DFT results

C<sub>2</sub>H<sub>10</sub>ClFeN<sub>6</sub>O<sub>3</sub>S<sub>2</sub> (space group P-1, triclinic) / r2SCAN+rVV10 / volume per atom: 12 Å³ per atom
Hf<sub>2</sub>TaTe<sub>6</sub> (space group C2/m, monoclinic) / PET-OMat-S (machine-learned potential) (remark: doubtful: it includes the strain energy of another functional's geometry) / formation enthalpy: -0.6 eV atom⁻¹
Cd<sub>2</sub>BeO<sub>3</sub> (space group Cmc2<sub>1</sub>, orthorhombic), vanadium on the cadmium site / r2SCAN with HSE06 band edges (remark: further charges may be stable) / ZPL energy for hole capture by the +2 charge state: 1.19 eV / reorganization energy for hole capture by the q = +2 defect: 0.88 eV / average vibrational quantum for hole capture by a center of charge +2: 71 meV / HR factor S, lower limit (h⁺ capture, charge state +2): 12.3
BSeF (space group P3m1, trigonal), at 600 K / r2SCAN+rVV10 / median mean free path Λ of thermal energy carriers: 35 nm / median group velocity of heat-carrying phonons: 4.0 km/s / median heat-carrier lifetime: 8.8 ps
Ag<sub>2</sub>Au<sub>6</sub>GaSb (space group C2, monoclinic) / DFT (PBEsol) / formation enthalpy: 0.0 eV atom⁻¹
NbAl (space group Cmcm, orthorhombic) / DFT (r2SCAN) / DOS within ~0.2 eV of E<sub>F</sub>: 0.301 states/eV per atom / Fermi velocity averaged over the Fermi surface: 4.949 10⁵ m/s
NbCo<sub>8</sub> (space group I4/mmm, tetragonal) / DFT (r2SCAN) / reflectance at 450 nm: 61 % / reflectance at 550 nm: 61 % / reflectance at 633 nm: 60 % / reflectance at 650 nm: 60 %
tetragonal CsAuCl<sub>3</sub> perovskite / HSE06 with spin–orbit coupling / n<sub>i</sub> at 600 K: 1.2e+16 cm^-3 / n<sub>i</sub> at 900 K: 4.6e+17 cm^-3
zinc-blende AlSb (110) covered by tetragonal TiAl<sub>3</sub> (112) / r2SCAN+rVV10 / minimum distance across the interface d<sub>min</sub>: 2.68 Å / interface dipole: -0.110 eV
Mg3SbN (space group Pm-3m) / DFT (r2SCAN) / energy above the ground-state hull: 0.0 meV per atom / crystal binding energy relative to isolated atoms: 3.25 eV atom⁻¹ / ρ: 4.23 g cm⁻³ / formation energy per atom including spin-orbit coupling: -0.756 eV atom⁻¹
C20H36N2O4 (space group P-1) / r2SCAN+rVV10 / nearest-neighbour bond length d(H–O): 1.02 Å / nearest-neighbour bond length d(C–H): 1.08 Å / nearest-neighbour bond length d(C–O): 1.22 Å / nearest-neighbour bond length d(C–N): 1.33 Å
CaNi<sub>2</sub>Cu (space group R-3m, rhombohedral) / DFT (r2SCAN) / electric field gradient (EFG) V<sub>zz</sub> at nickel nuclei: 2.83 ×10²¹ V/m² / EFG asymmetry parameter η at the Ni site: 0.54 / Ni quadrupolar coupling constant C<sub>Q</sub> (absolute value): 11.1 MHz / maximum nickel nuclear quadrupole resonance (NQR) frequency: 5.81 MHz
BaSrPtGe (space group R3m, rhombohedral) / r2SCAN+rVV10 / mean Bader atomic volume of barium: 41.3 Å^3 / mean Bader atomic volume of strontium: 40.2 Å^3 / mean Bader atomic volume of platinum: 31.3 Å^3 / mean Bader atomic volume of germanium: 29.7 Å^3
RbSe (space group Immm) / mBEEF (remark: doubtful: it includes the strain energy of another functional's geometry) / formation enthalpy: -1.1 eV atom⁻¹
Ho<sub>3</sub>ReO<sub>7</sub> (space group C222<sub>1</sub>, orthorhombic) / DFT (r2SCAN) / valence-band separation E<sub>v1</sub> − E<sub>v2</sub> within the VBM spin channel: 0.20 eV
FeAuSb<sub>6</sub> (space group C2/m, monoclinic) / r2SCAN+rVV10 / Sb 5p PDOS per atom integrated over occupied states: 3.3 / antimony 5p band centre (filled states only, Fermi level at zero): -3.63 eV
CsCeCuS<sub>3</sub> (space group Cmcm, orthorhombic), at 600 K / r2SCAN+rVV10 / median speed of heat-carrying phonons along the highest-κ direction: 1.4 km/s / median lifetime of heat-carrying phonons along the direction of highest thermal conductivity: 4.8 ps
melt-quenched amorphous Al<sub>2</sub>O<sub>3</sub>, antimony on the aluminum site, mean over sites / hybrid DFT (HSE06) (remark: this method missed its lab check; a learned potential made the glass) / vertical transition level (0 → +1) relative to the valence band maximum: 0.22 eV / 0 → +1 charge transition level below the conduction band bottom, atoms fixed in the relaxed structure of charge state 0: 5.24 eV / vertical transition level (-1 → 0) relative to the valence band maximum: 2.96 eV / -1 → 0 charge transition level below the conduction band bottom, atoms fixed in the relaxed structure of charge state -1: 2.50 eV
(C<sub>4</sub>H<sub>6</sub>O<sub>4</sub>)(CH<sub>4</sub>N<sub>2</sub>S)<sub>2</sub> (space group P-1, triclinic) / r2SCAN+rVV10 / nearest-neighbour bond length d(H–N): 1.01 Å / nearest-neighbour bond length d(C–H): 1.09 Å / nearest-neighbour bond length d(C–O): 1.21 Å / nearest-neighbour bond length d(C–N): 1.33 Å / nearest-neighbour bond length d(C–S): 1.71 Å
C8H6Br2N2S (space group Pca21) / r2SCAN+rVV10 / electric field gradient (EFG) V<sub>zz</sub> at sulfur nuclei: 13.9 ×10²¹ V/m² / EFG asymmetry parameter η at the S site: 0.09 / S quadrupolar coupling constant C<sub>Q</sub> (absolute value): 23.3 MHz / maximum sulfur nuclear quadrupole resonance (NQR) frequency: 11.7 MHz
TlInZnSiTe4 (space group I222), +1% uniaxial strain along [100] / DFT (PBEsol) (remark: without LO-TO splitting) / highest phonon wavenumber at q = 0 (without LO–TO splitting): 331 cm^-1
BiSbTe3 (space group P2/m), Hf on Bi's site, in the growth that favours it most / r2SCAN+rVV10 with HSE06 band edges (remark: further charges may be stable) / ΔE<sub>f</sub>(q = +1) with the Fermi energy at the VBM: 0.24 eV / ΔE<sub>f</sub>(q = 0) with the Fermi energy at the VBM: 0.88 eV
3R-MoSSe, at 4 GPa / HSE06+D3(BJ) / calculated band gap: 0.9 eV; vs measured: MoSSe (Janus 1H monolayer, P3m1): optical gap 1.75 eV (monolayer, 77 K, photoluminescence)
YAuSnS<sub>3</sub> (space group Cmcm, orthorhombic), -0.75% biaxial strain in the (001) plane / PET-MAD-S 1.6+D3(BJ) (machine-learned potential) / volume per atom: 24 Å³ per atom